| Crystal | Space group | Case | Theory | Average volume per atom [Å³/atom] | experimental value |
|---|---|---|---|---|---|
| ordered YSi1.5Ge1.5 | #12 | m/n superlattice, m = 2, n = 2 | r2SCAN+SOC | 19.8 | - |
| anti-CdCl2-type Y2C | - | - | r2SCAN | 23.2 | volume 22.71 Å³/atom (diffraction) |
| Co2(AsO4)(OH) | Pnnm | - | r2SCAN+U | 12.0 | volume 11.88 Å³/atom (293 K, diffraction) |
| TiAgAl2 | #187 | - | LAK | 16.9 | - |